Simulation summary

Task: estimate the derived from perturbation theory for the dielectric response (r2SCAN) result for orthorhombic perovskite barium zirconium trisulfide.
Answer: maximum principal refractive index n_max 2.89 and largest principal Born effective charge of Zr 7.69 e

Task: estimate the LDA result for antifluorite dimagnesium stannide (space group #225) (at 0.5 GPa).
Answer: wavenumber of the lowest-lying optical phonon at the Brillouin zone centre (negative if imaginary) 199.8 cm⁻¹

Q: What does r2SCAN+rVV10 give for indium(II) sulfide (space group #12)?
A: The net spin moment is 0.00 μ_B/atom.

Task: estimate the r2SCAN result for HgBi₂Pb₂Se₅ (space group #166).
Answer: net spin moment 0.00 μ_B/atom

Task: estimate the r2SCAN result for AsAlNP (space group #25).
Answer: D(E) averaged from about 0.2 eV below to about 0.2 eV above E_F 0.191 states/eV per atom, average band velocity magnitude at E_F 6.317 10⁵ m/s, polarization-averaged intraband plasma energy 3.882 eV and product of resistivity and electron mean free path, averaged over directions 22.91 10⁻¹⁶ Ω m²

Task: estimate the vdW-DF-C09 result for the (100) surface plane of ordered Ta₀.₈Nb₀.₂C (space group #12) (film thickness 18.3 Å).
Answer: D(E) averaged from about 0.2 eV below to about 0.2 eV above E_F 0.296 states/eV per atom

Task: estimate the r2SCAN result for MgKP (space group #129).
Answer: formation energy per atom -0.81 eV/atom

Task: estimate the PBEsol result for WNbLiO₆ (space group #143).
Answer: calculated density 6.51 g/cc

As measured, BiTeCl (P63mc) has a formation enthalpy of -165 kJ/mol (at 298 K, from vapour pressures).
Task: estimate the PBE result for BiTeCl (space group P63mc).
Answer: formation energy per atom -0.63 eV/atom

Task: estimate the rev-vdW-DF2 result for InSc₃B (space group #221) (fixed Sc₃InN cell).
Answer: D(E) averaged from about 0.2 eV below to about 0.2 eV above E_F 0.927 states/eV per atom

When MnAsO4 (P21/c) is measured, the volume is 11.89 Å³/atom (293 K, diffraction).
Task: estimate the r2SCAN+U+rVV10 result for manganese(III) arsenate (space group #15).
Answer: average volume per atom 11.6 Å³/atom

Task: estimate the PET-OMat-S (machine-learned potential) result for ordered Ga₀.₅Al₀.₅N (space group #26).
Answer: direction-averaged lattice contribution to the thermal conductivity at 300 K 111.7 W/mK and average lattice thermal conductivity of the isotopically pure crystal at 300 K 117.9 W/mK

Q: What does r2SCAN give for TiCdCu₂Te₄ (space group #111) (remark: without LO-TO splitting)?
A: The maximum zone-center phonon frequency (no LO-TO splitting) is 282 cm⁻¹.

In the lab, SrCl2 (Fm-3m) shows a bulk modulus of 36 GPa (fluorite, 298 K, isothermal, from single-crystal constants, Brillouin scattering elastic constants).
Task: estimate the PBEsol result for fluorite-type strontium dichloride (space group #225).
Answer: bulk modulus 38 GPa

Task: estimate the r2SCAN result for CaC2-type strontium acetylide (+1% strain applied along the [110] axis).
Answer: E_strain 0.515 meV per atom and uniaxial stress (tension positive) 0.911 GPa

Task: estimate the r2SCAN+U result for Fe₃AlO₈H₄ (space group #6).
Answer: theoretical minimum direct band gap 2.10 eV

Task: estimate the r2SCAN+rVV10 result for C₅H₂NBrCl₄ (space group #1).
Answer: average volume per atom 17.9 Å³/atom

Q: What does r2SCAN give for RhMgSb (space group #216)?
A: The formation energy per atom is -0.57 eV/atom.

Q: What does WC give for Au₃CsS₂ (space group #164)?
A: The formation energy per atom is -0.44 eV/atom.

Task: estimate the r2SCAN result for Cu₃Pt (space group #221) (+2.4% axial strain along [001] at fixed cross-section).
Answer: wavenumber of the lowest-lying optical phonon at the Brillouin zone centre (negative if imaginary) 129.2 cm⁻¹

Task: estimate the r2SCAN result for Fe₂NiBa₃O₉ (space group #194).
Answer: theoretical electronic band gap 1.08 eV

Measurements on Hg2SO4 (P2/c) find a formation enthalpy of -740 kJ/mol, or -1.1 eV/atom (298.15 K, CODATA evaluation of measurements).
Task: estimate the HSE06 result for dimercury sulfate (space group #13).
Answer: formation energy per atom -1.01 eV/atom

In the lab, unstrained PdSb (P63/mmc) shows a volume of 20.10 Å³/atom (diffraction).
Task: estimate the r2SCAN result for sudburyite (palladium monoantimonide) (space group #194) (under biaxial strain of +3% in the (0001) plane).
Answer: average volume per atom 21.3 Å³/atom

Q: What does r2SCAN give for SnRh₃B (space group #221)?
A: The average volume per atom is 13.9 Å³/atom.

Task: estimate the PBE result for Sn₂Pd₃ (space group #62).
Answer: average volume per atom 18.8 Å³/atom

Task: estimate the AM05 result for 2H-aluminum monophosphide.
Answer: reciprocal of the direction-averaged inverse hole effective mass 0.435 mₑ

Q: What does r2SCAN give for Pd₄NiSrSb₃ (space group #36) (spin-paired calculation)?
A: The average volume per atom is 20.6 Å³/atom.

Q: What does r2SCAN give for MgLi₂SiS₄ (space group #31)?
A: The average volume per atom is 20.1 Å³/atom.

Task: estimate the PBEsol with the coupling to phonons result for MgLa₅ (space group #65).
Answer: γ 45.60 mJ/(mol K²)

Task: estimate the r2SCAN result for TlBaBr3 (space group Pnma).
Answer: net spin moment 0.00 μ_B/atom

Q: What does MACE-MPA-0 (machine-learned potential) give for TaW7 (space group Im-3m)?
A: The wavenumber of the lowest-lying optical phonon at the Brillouin zone centre (negative if imaginary) is 134.5 cm⁻¹.

Task: estimate the LDA result for InBP₂ (space group #160).
Answer: theoretical electronic band gap 0.00 eV